Compound	Space group	System	Method	Remark	Result	observed
K4RbCsTe2H2	I4/mmm, no. 139	-	HSE06	-	calculated minimum direct band gap 3.219 eV	-
chalcopyrite silver aluminium sulfide	-	-	DD-RSH-CAM with spin-orbit coupling	-	calculated energy gap 3.87 eV	band gap 3.19 eV (single crystal, 300 K, thermoreflectance)
Li7AgO4	P-43m	-	HSE06	doubtful: it includes the strain energy of another functional's geometry	ΔEf -1.57 eV/atom	-
Ni2Rh4Sn2B	I4/mmm	neutral Rh vacancy, Rh-rich	r2SCAN	-	formation energy before geometry optimization 1.51 eV; change in net magnetic moment -0.9 μB	-
tungsten molybdenum chromium carbide W2Mo2CrC5	Amm2, no. 38	-4.5% biaxial strain in the (001) plane	r2SCAN	-	volume per atom 9.4 Å³ per atom	-
FeC4O4·2H2O	R-3, no. 148	-	r2SCAN+U+rVV10	-	elastic constant C15 -2.8 GPa	-
tantalum vanadium gallium carbide TaVGaC	P6_3mc, no. 186	-	r2SCAN	-	worst-axis ρ0λ 32.0 ×10⁻¹⁶ Ω m²; transport spin polarization Pt -9 %	-
cadmium cobalt fluoride CdCoF6	R-3, no. 148	-	r2SCAN+U	-	energy above hull (E_hull) 0.0 meV per atom; mass per unit volume 4.74 g/cm³	-